Nb6FeAl (Pm-3, no. 200)
functional: r2SCAN+rVV10
volume per atom: 16.8 Å³/atom

Bi2Mo3O10(TeO3)2 (C2/c)
functional: DFT-r2SCAN
volume per atom: 13.9 Å³/atom

CrNi4 (I4/m)
functional: DFT-r2SCAN
volume per atom: 10.8 Å³/atom

Sn3VS2Se6 (P3m1, no. 156)
functional: rev-vdW-DF2
volume per atom: 23.9 Å³/atom

Ba4H4IBr3 (I4mm)
functional: SCAN
volume per atom: 26.3 Å³/atom

BiTeF (P3m1, no. 156)
functional: SevenNet-l3i5+D3(BJ) (machine-learned potential)
volume per atom: 24.7 Å³/atom

Mg3Ca (Pm-3m, no. 221)
functional: DFT-PBEsol
volume per atom: 26.5 Å³/atom

K2Hg3Sn2S8 (Aea2, no. 41)
functional: r2SCAN+rVV10
volume per atom: 27.1 Å³/atom
lab value: volume = 27.20 Å³/atom (293 K, diffraction)

Y3AlTe6 (R-3, no. 148)
functional: MACE-MPA-0 (machine-learned potential)
volume per atom: 33.3 Å³/atom

Sc3AuIn2 (P4/mmm, no. 123)
functional: DFT-r2SCAN
volume per atom: 21.4 Å³/atom

ZrTiAuN (Cmcm, no. 63)
functional: DFT-r2SCAN
volume per atom: 14.6 Å³/atom

Ni4Al3Si (R3, no. 146)
functional: DFT-r2SCAN
volume per atom: 11.7 Å³/atom